Compound & Space group & Case & Functional & Bulk modulus K [GPa] & lab value \\
\hline
hexagonal tripotassium antimonide & - & - & PBEsol & 13 & - \\
hexagonal AuGaLa & P6$_{3}$/mmc & - & PET-OMat-S (machine-learned potential) & 66 & - \\
monoclinic Ge$_{2}$HfSi$_{2}$Ti$_{2}$Zr & Pm & 1 + 1 superlattice & PET-MAD-S 1.6 (machine-learned potential) & 126 & - \\
tetragonal ordered Sc$_{0.5}$In$_{0.5}$N & P-4m2 & - & MACE-MPA-0 (machine-learned potential) & 119 & - \\
trigonal ordered Si$_{0.5}$Ge$_{0.5}$ & P-3m1 & +1% biaxial strain in the (0001) plane & PBEsol & 75 & - \\
rhombohedral CoIr$_{3}$O$_{14}$Pr$_{4}$ & R-3m & no spin & r²SCAN+U & 200 & - \\
rock-salt tantalum(IV) carbide & - & - & PBEsol & 346 & bulk modulus 330 GPa \\
NaEuW2O6 & Imm2 & - & r2SCAN & 181 & - \\
triclinic B$_{2}$CsO$_{6}$Ta & P-1 & - & r2SCAN & 36 & - \\
tetragonal CoZr$_{2}$ & I4/mcm & - & r2SCAN & 109 & bulk modulus 100 GPa (tetragonal CuAl2-type, 303 K, high-pressure synchrotron XRD) \\
A15 AsV$_{3}$ & Pm-3n & - & PBEsol & 213 & - \\
tetragonal TaVW$_{2}$ & P4/mmm & - & r2SCAN & 255 & - \\